Ni6GeSb in P4/mmm, #123 by DFT-r2SCAN → interband ε2 (3 eV) 9.1, interband ε2 (5 eV) 8.7
InAlO3 in P63/mmc, In on Al's site, in the growth that favours it most by r2SCAN with HSE06 band edges → formation energy with Fermi level at valence band top (charge 0) 0.48 eV
BeO in P42/mnm, +2% biaxial strain in the (110) plane, other dimensions held by evGW@r2SCAN → computed smallest direct gap 10.64 eV [observed: unstrained BeO (P63mc): band gap = 10.6 eV]
CV2 in P-3m1, +2.4% uniaxial strain along [11-20] by DFT-HSE06 (remark: doubtful: the cells may differ in a second way, such as a distortion that only some of them made, so their differences needn't come from the stated change) → lowest optical phonon at the zone centre (negative if imaginary) 246.2 cm⁻¹
15R-zinc sulphide, ε_biax = -0.8% in the (0001) plane by DFT-r2SCAN → volume 19 Å³ per atom [observed: unstrained ZnS (15-layer polytype, R3m): volume = 19.85 Å³/atom (diffraction)]
Tl2EuSr in P4/mmm, #123 by DFT-r2SCAN → states at the Fermi level 0.60 per eV per atom
OsCdAc2O8 in P-1, #2 by r2SCAN shifted to the HSE06 gap → refractive index at 589 nm (at 13° from b) 3.19, refractive index at 589 nm (at 19° from a) 3.62, refractive index at 589 nm (nearly perpendicular to the ab plane) 4.05
Sc3SbSe2 in C2/c by DFT-r2SCAN (remark: metallic, and in good metals electrons carry most of the heat) → bulk over shear modulus 1.73, longitudinal sound speed 5.20 km/s, transverse sound speed 2.97 km/s, mean sound speed 3.31 km/s, Debye temperature 351 K, minimum lattice thermal conductivity 0.79 W/(m K)
AlIrCoV in F-43m, #216 by DFT-r2SCAN → magnetisation 0.45 T, spin polarisation at Fermi level 100 %
TlHg2LiTe4 in I-42m, #121 by DFT-HSE06 → computed smallest direct gap 0.775 eV
Ga2Np in P6/mmm, #191 by DFT-r2SCAN → energy of formation -0.5 eV per atom
SnGe5Si2 in Pmm2, #25 by DFT-HSE06 → computed smallest direct gap 0.837 eV